Computed values

When Mg hopping between interstitial positions in monoclinic hafnium oxide (+2 charge state) is calculated with HSE06 (remark: this method missed its lab check), the migration energy barrier Em within the (-1 0 2) plane is 2.71 eV. We ran r2SCAN on YNiIn2 in Cmcm, no. 63 and found that its shear modulus μ is 46.5 GPa, its Young's modulus is 119 GPa, its Poisson ratio is 0.28, its mass per unit volume is 7.61 g/cm^3, its bulk modulus is 88.6 GPa and its universal elastic anisotropy index is 0.82. When CrNi7 in P-6m2 is calculated with r2SCAN, the reflectance (λ = 450 nm) is 57 %, the reflectance (λ = 550 nm) is 65 %, the reflectance (λ = 633 nm) is 68 % and the reflectance (λ = 650 nm) is 69 %. When Ni5P4 (pentanickel tetraphosphide) in P6_3mc, no. 186 is calculated with r2SCAN, the intraband plasma frequency is 2.47 eV, the square root of the mean-square Fermi velocity is 3.14 ×10⁵ m/s, the ρλ is 26.5 ×10⁻¹⁶ Ω m², the smallest principal plasma frequency is 2.22 eV, the highest plasma frequency ωp in any direction is 2.90 eV and the ρλ product along the best axis is 19.8 ×10⁻¹⁶ Ω m². We ran r2SCAN on Nb6PdPt in I4/mmm and found that its shortest Nb–Nb bond length is 2.81 Å, its shortest Nb–Pd distance is 2.84 Å and its shortest Nb–Pt distance is 2.84 Å. We ran r2SCAN on Ca6PdAg in I4/mmm, no. 139 and found that its C_abs/V of a small sphere in water (400–700 nm) is 62 μm²/μm³ and its C_abs/V of a small sphere in water (700–1350 nm) is 5.2 μm²/μm³. We ran r2SCAN on KLiTmF5 in P21/c (remark: 4f levels left out) and found that its E above hull is 0.0 meV atom⁻¹ and its mass per unit volume is 4.92 g/cm^3. When MgCd3SeTe3 in P3m1, no. 156 is calculated with HSE06, the formation energy per atom is -0.74 eV per atom. When CaZn2Ge2 (I4/mmm) is measured, the volume is 19.23 Å³/atom (diffraction). When CaZn2Ge2 in I4/mmm, no. 139 is calculated with PBEsol, the volume is 18.9 Å^3/atom. When Mn2Si(P2O7)2 in C2/c, no. 15 is calculated with r2SCAN+U, the computed VBM–CBM gap is 4.40 eV. When Ca5Pb3 in P6_3mc, no. 186 is calculated with r2SCAN, the shortest Ca–Pb distance is 3.13 Å. We ran r2SCAN+U on NaBa3Pu2O9 in P1, no. 1 and found that its 5p orbital population per Ba atom (occupied states) is 5.9, its Ba 5p-band center vs. VBM (occupied states) is -11.46 eV, its 6d orbital population per Pu atom (occupied states) is 1.7, its Pu 6d-band center vs. VBM (occupied states) is -3.49 eV, its 5f orbital population per Pu atom (occupied states) is 4.7 and its Pu 5f-band center vs. VBM (occupied states) is -1.84 eV.